Simulation summary

Compound; Space group; Case; Method; Remark; Result; experimental value
Ag₂CaPbBr₆; R3; -; r2SCAN; -; lowest optical-branch frequency at the BZ center (negative for an imaginary mode) 36.55 cm⁻¹; -
CuInTe₂ (copper indium telluride); I-42d; -; r²SCAN0; -; ΔE_f -0.51 eV per atom; formation enthalpy -107.1 kJ/mol, or -0.2775 eV/atom
LiNbO3-type zinc metastannate; R3c; Al substituting for Sn; r²SCAN with HSE06 band edges; -; PL band width W(300 K) for electron capture by the 0 state 0.63 eV; -
C5H12N8O8; I-4; -; r²SCAN+SOC; -; "SOC-induced valence-band spin splitting 1 meV; energy separation of the spin-split conduction bands 0.00 meV"; -
AgGa₂PSe₂; I-4m2; -; PBEsol; -; V/N 22.8 Å³/atom; -
MgHgSe2; Pmn21; temperature: 600, bands: hse06, carriers: electrons, doping: 19; phonons at Γ and the response to a field (r²SCAN+rVV10); -; "total (electronic + ionic) dielectric constant passed to AMSET 12.6; effective polar-optical-phonon (POP) energy 17 meV"; -
4H-silicon carbide; P6₃mc; N substituting for C, 2b site (1/3, 2/3, 0.44), under the growth conditions most favorable for the defect; r²SCAN with HSE06 band edges; further charges may be stable; "formation energy at the VBM for charge state +1 -1.30 eV; formation energy at the VBM for charge state 0 1.79 eV; formation energy at the VBM for charge state -1 5.49 eV"; -
Ti2AlN on BeTe(110); -; -; r²SCAN with HSE06 band edges; "this method failed a lab check: a barrier's change between two contacts on one III–V crystal; this method failed a lab check: a barrier's change between two nitrides or other such compounds on Si or Ge"; "n-type barrier height 1.69 eV; p-type barrier height 0.72 eV"; -
CsCaMnCl₆; C2; neutral interstitial Cu, 27 atoms/cell; PBEsol; -; "calculated widest DOS gap near the Fermi level E_F 0.731 eV; calculated highest occupied to lowest unoccupied eigenvalue gap 0.029 eV"; -
Li₃Ga; Fm-3m; -; HSE06; -; lowest optical-branch frequency at the BZ center (negative for an imaginary mode) 205.1 cm⁻¹; -
CaGeBr4; C2/m; -; r²SCAN+rVV10; -; "magnitude of C_Q(Ge) 3.83 MHz; position of the highest-frequency peak in the germanium NQR spectrum 0.628 MHz"; -
YSc₃Ni₂; C2/m; -; r2SCAN; -; "orbital-resolved DOS at E_F for Y 4d (eV⁻¹ per Y atom) 0.66; orbital-resolved DOS at E_F for Sc 3d (eV⁻¹ per Sc atom) 0.70; orbital-resolved DOS at E_F for Ni 3d (eV⁻¹ per Ni atom) 0.43"; -
CaTa₄O₁₁(10-12)/hexagonal GaN(10-10) stack; -; -; r²SCAN+rVV10; -; minimum atom–atom distance between film and substrate 1.93 Å; -
SrCaZnIn; F-43m; (110) surface, ending in SrCaZnIn over SrCaZnIn; r2SCAN; -; surface energy γ 0.61 J m⁻²; -
VMo2Se2S4; P3m1; -; HSE06; -; "ε_inf 12.4; refr. index 3.53; birefringence δ 1.732; normal-incidence reflectance below the band gap 0.312; optical polarizability 32.9 Å³ per formula unit"; -
Cu₂HfTe₃; C2/m; uniaxial strain ∥ [100]: -2.4%; BEEF-vdW; -; V/N 25.5 Å³/atom; unstrained Cu2HfTe3 (C2/m): volume 24.42 Å³/atom (diffraction)
Rb₂Sn₂AsBi; P3m1; -; LAK; -; ΔE_f -0.36 eV per atom; -
AcPuN₂I; P2₁/m; -; r²SCAN+rVV10 shifted to the HSE06 gap; -; "calculated absorption edge offset above E_g 0.01 eV; direct absorption edge (α = 10 μm⁻¹) 2.21 eV; α at 589 nm (direct transitions only) 9.1 per μm; ideal solar cell efficiency η (thickness L = 0.5 μm, direct absorption) 25.1 %"; -
beta-mercuric sulfide; F-43m; (001) in-plane biaxial strain of +3%; WC; doubtful: the pseudopotential, basis or grid may have caused an error; lowest optical-branch frequency at the BZ center (negative for an imaginary mode) 189.2 cm⁻¹; -
1T-titanium(IV) sulfide; -; -; r²SCAN+rVV10; -; "thermal pressure coefficient along the a axis at 300 K 3.4 MPa/K; thermal pressure coefficient along the b axis at 300 K 3.4 MPa/K; thermal pressure slope ∂P_th/∂T along c at 300 K 1.4 MPa/K"; -
KCuBr₃; P2₁/c; -; r²SCAN+U+rVV10; -; magnetic moment per atom 0.00 μB per atom; -
Pd3PtAg2; P21/m; -; r2SCAN; -; "Pd–Pt nearest-neighbor distance 2.77 Å; shortest Ag–Ag distance 2.78 Å; shortest Pd–Pd distance 2.78 Å"; -
ordered Zn₀.₅Cd₀.₅SnPAs; C2; uniaxial strain ∥ [001]: +2%; PBEsol; -; lowest optical-branch frequency at the BZ center (negative for an imaginary mode) 56.86 cm⁻¹; -
CaYPd; C2/m; -; r2SCAN; -; "C44 10.5 GPa; C55 12.8 GPa; C66 15.0 GPa; C15 -8.8 GPa; C25 2.5 GPa; C35 -0.2 GPa"; -